Simulation summary

PET-MAD-S 1.6+D3(BJ) (machine-learned potential) gives Ga$_3$SeS$_2$ (space group C2/m) (+0.8% biaxial strain in the (010) plane) a volume per atom of 22.7 Å3/atom.

r2SCAN+rVV10 predicts that K$_2$Ta$_3$Cl$_9$ (space group C2/m) has a volume per atom of 24.7 Å3/atom. In the lab, it shows a volume of 25.31 Å³/atom (293 K, diffraction).

DFT-r2SCAN predicts that α-NiS (space group P63/mmc) (at 5 GPa) has a volume per atom of 12.7 Å3/atom. In the lab, NiS (P63/mmc) at ambient pressure shows a volume of 13.60 Å³/atom (diffraction).

DFT-PBE gives rocksalt CeS a volume per atom of 23.0 Å3/atom. In the lab, it shows a volume of 24.11 Å³/atom (diffraction).